Crystal  Space group  Theory  Estimated Ce³⁺ Stokes shift [eV]  Estimated bandwidth of each component of the Ce³⁺ emission doublet at room temperature [meV]
Li4Sr4Ga3AlN8  P-1  an estimate of Ce³⁺'s light (r²SCAN+U ΔSCF and a learned potential's force constants)  0.22  202
CaScAlSiO6  P21/c  an estimate of Ce³⁺'s light (r²SCAN+U ΔSCF and a learned potential's force constants)  0.29  220